Computed values

- Mg5HgS4Se2 (P3m1), -4.5% biaxial strain in the (11-20) plane: B1WC calculated bandgap energy 2.09 eV
- Na₅Tb₄Si₄O₁₆F (I-4, no. 82): HSE06 (remark: 4f levels left out) calculated minimum vertical gap between the valence and conduction bands 6.67 eV
- Y2ON (C2/c): r²SCAN elastic tensor component C44 103 GPa, elastic tensor component C55 101 GPa, elastic tensor component C66 134 GPa, elastic tensor component C15 -3.0 GPa, elastic tensor component C25 0.4 GPa, elastic tensor component C35 -2.4 GPa
- LaRuGe (P4/nmm, no. 129): r²SCAN ε_2^inter(0.5 eV) 15, ε_2^inter(0.75 eV) 18, ε_2^inter(1 eV) 25, ε_2^inter(1.25 eV) 19, ε_2^inter(1.5 eV) 16, ε_2^inter(2 eV) 20
- amorphous La45Te55 oxide: r2SCAN+rVV10 (remark: a learned potential made the glass; this method failed its lab check; its conductivities tend to be low) κ_AF at 300 K 0.497 W/m-K, thermal diffusivity α at 300 K 0.254 mm²/s
- CaIn₂TiO₆ (R3, no. 146), V_Ca⁰, 40 atoms per supercell, pure elements as reference: MACE-MPA-0 (machine-learned potential) formation energy 7.33 eV
- (0 0 1)-oriented Y₃BiS₆ surface (P2₁/m, no. 11): r²SCAN surface energy 0.40 J m⁻²
- K₇NaSn₈O₁₂ (R3, no. 146): HSE06 E_compound − E_competing phases 21 meV atom⁻¹
- K5Co2O6 (C2/c): r2SCAN+U maximum integrated spin magnetization within an atomic sphere 2.82 Bohr magnetons, energy of the most stable non-altermagnetic spin configuration with respect to the most stable altermagnetic one -0.5 meV per magnetic atom
- Ti₂NiGa (P4/mmm, no. 123): r²SCAN mean combined spin moment of each Ti atom and the polarization it induces 0.74 Bohr magnetons
- Ba₅Sb₂OSe (P4/mmm, no. 123): r2SCAN + SOC (remark: The undoped crystal's own electrons and holes change the coefficient by 10 μV/K or more up to 10¹⁸ per cm³ at 900 K, and the second set's often at heavier doping and lower temperature too. Those values hang on the gap, and on giving electrons and holes the same relaxation time. r2SCAN usually makes a gap too narrow) S_undoped(600 K) with DOS scattering -157 uV/K, S_undoped(900 K) with DOS scattering -99 uV/K
- NaPr2MnTi2O9 (P1): r2SCAN+U (remark: 4f moments left out) highest magnetic moment on any atom 3.31 Bohr magnetons, μ_0M_s 0.00 T, ferromagnetic stabilization energy relative to the lowest competing magnetic order -4 meV per magnetic atom
- Mn₄Co₃Po (P4mm, no. 99): r²SCAN density 7.85 g/cm³, E_coh 3.74 eV atom⁻¹, N(E_F) 0.377 per eV per atom
- LaScPt₂Zn₂ (P-3m1, no. 164): r²SCAN D(E_F) 0.84 per eV per atom
- Ba₂Si₃O₈ (P2₁, no. 4), +1.5% biaxial strain parallel to (001), zero out-of-plane strain: r²SCAN static ε_r 9.4; vs experiment: unstrained Ba2Si3O8 (P21/c): static permittivity 8.2 (polycrystal, 98.6% dense, Hakki-Coleman resonator)
- Nb₄GaAlC₂ (P-6m2, no. 187): r²SCAN 4d-projected local density of states at the Fermi level per eV per niobium atom 0.72, 4s-projected local density of states at the Fermi level per eV per gallium atom 0.004, 4p-projected local density of states at the Fermi level per eV per gallium atom 0.11, 3p-projected local density of states at the Fermi level per eV per aluminum atom 0.12, 2p-projected local density of states at the Fermi level per eV per carbon atom 0.064
- MgCdSe₂ (Pna2₁, no. 33), temperature: 300: Boltzmann equation in r2SCAN+rVV10 directionally averaged lattice thermal conductivity κ_L at 300 K from the r2SCAN phonon BTE 4.19 W/m-K, lowest principal lattice thermal conductivity at 300 K from the phonon Boltzmann equation with r2SCAN force constants 3.84 W/m-K, highest-to-lowest directional ratio of lattice thermal conductivity κ_l at 300 K obtained by solving the BTE with r2SCAN force constants 1.23, average relative linewidth ⟨Γ/ω⟩ at 300 K from the r2SCAN phonon Boltzmann equation 1.21 %, r2SCAN BTE coherent share of κ_lat at 300 K 2.41 %
- Ta₂Ru₅As (Pbam, no. 55): PBEsol DOS within ~0.4 eV of E_F 0.486 states/eV per atom, Hill shear modulus 134.5 GPa, VRH Young's modulus 348.1 GPa, Hill-averaged Poisson ratio 0.294, polycrystalline longitudinal sound velocity 5.817 km/s, S-wave velocity of the polycrystalline material 3.142 km/s
- Sc₈GeAs₅ (I-4, no. 82): r²SCAN D(E_F) 0.62 per eV per atom
- Pt₇CuGe₂ (I4/mmm, no. 139): r²SCAN real dielectric function ε_1(633 nm) -5.8, imaginary part of the dielectric function at 633 nm 21
- Cs₂TcBr₂Cl₄ (C2/m, no. 12): r2SCAN+rVV10 antiferromagnetic-to-paramagnetic transition temperature 21 K, MFA critical temperature T_c 36 K, Curie–Weiss temperature -48 K, bandwidth of spin-wave excitations 7.3 meV, maximum magnon velocity 5.0 km/s
- GeTa₂O₆ (Cc, no. 9), self-trapped hole: r²SCAN energy gain of the trapped state over the delocalized state 0.78 eV, trap level above the valence band edge 1.85 eV, lattice deformation energy 1.07 eV, hopping energy barrier E_hop 0.23 eV
- AgPbF₄ (I4/mcm, no. 140): r²SCAN per-atom electron population of the occupied Ag(4d) states 9.3, occupied Ag 4d band center relative to the valence band maximum -2.62 eV, per-atom electron population of the occupied Pb(6s) states 1.9, occupied Pb 6s band center relative to the valence band maximum -4.67 eV, per-atom electron population of the occupied Pb(6p) states 0.6, occupied Pb 6p band center relative to the valence band maximum -3.90 eV
- ZrTiSi₄ (Amm2, no. 38), superlattice, 1/1 stacking: r²SCAN Zr–neighbour distance averaged over the 10 closest atoms 2.806 Å